K3Ca2TaO6 (C2/m) by a hybrid's calculation of manganese's light (HSE06 ΔSCF on r2SCAN+U's structure, scaled to measurement) => Mn²⁺ photoluminescence (PL) energy 1.93 eV
MgO$_{3}$S (R$\bar{3}$) by a hybrid's calculation of manganese's light (HSE06 ΔSCF on r2SCAN+U's structure, scaled to measurement) => Mn²⁺ photoluminescence (PL) energy 1.9 eV
B$_{2}$Mg$_{3}$O$_{6}$ (Pnnm) by a hybrid's calculation of manganese's light (HSE06 ΔSCF on r2SCAN+U's structure, scaled to measurement) => Mn²⁺ photoluminescence (PL) energy 1.83 eV